hexagonal CaH₂O₂ (space group P6₃mc); GGA-PBE; density: 2.36 g/cm³; energy above competing phases: 180 meV/atom; cohesive energy: 4.24 eV/atom; vs expt.: CaH2O2 (P-3m1): cohesive energy = 2097.9 kJ/mol (298 K, standard enthalpy of atomisation); CaH2O2 (portlandite, P-3m1): density = 2.23 g/cm³
monoclinic GePtTe (space group P2₁/c); r²SCAN+rVV10; net moment: 0.00 μB/atom
rhombohedral Mn₂NiO₆Tl₂ (space group R-3); derived from a Pourbaix diagram (r²SCAN+rVV10, with tabulated energies of ions and oxides); largest driving force per Mn atom to decompose in water at pH 14 from 0.6 to 1.5 V: 2.20 eV
orthorhombic Ge₄IrTh₂ (space group Amm2); r²SCAN; density: 10.37 g/cm³; cohesive energy: 5.66 eV/atom; states at Fermi level: 0.34 per eV per atom
tetragonal IrPY (space group I4₁md); r²SCAN; net moment: 0.00 μB/atom
monoclinic B₃Cd₂O₉Ta (space group C2/c); HSE; theoretical band gap: 4.74 eV
tetragonal BInN₂ (space group P-4m2); GGA-PBEsol; lattice constant a: 2.916 Å; lattice constant c: 4.644 Å; density: 6.459 g/cm³; mean distance to the nearest neighbour: 1.774 Å; shortest distance from In to its first shell of neighbours: 2.107 Å; longest distance from In to its first shell of neighbours: 2.107 Å
monoclinic CrH₂O₄Sc (space group Cc); HSE; theoretical least direct gap: 4.49 eV
Li2SiN2 (space group P-3m1); a calculation of effective masses (r²SCAN on HSE06's structure, without spin-orbit coupling); electron mass in the lightest direction: 0.27 mₑ; electron mass in the heaviest direction: 0.97 mₑ; density-of-states mass of the electrons: 0.61 mₑ; electrons' distance to the next band at their edge: 3.76 eV; electrons' least distance to the next band, among the states near their edge: 3.65 eV; mean hole mass: 0.91 mₑ
monoclinic Mn₅O₁₂Y₃ (space group Pm); r²SCAN; density: 5.16 g/cm³; energy above competing phases: 38 meV/atom; cohesive energy: 5.89 eV/atom
rock-salt MgS (space group Fm-3m); GGA-PBEsol; birefringence (extraordinary less ordinary index): 0.000
α-CTa₂ (space group P-3m1), at p = 6 GPa; GGA-PBEsol (remark: doubtful); mean Fermi velocity: 4.103 10⁵ m/s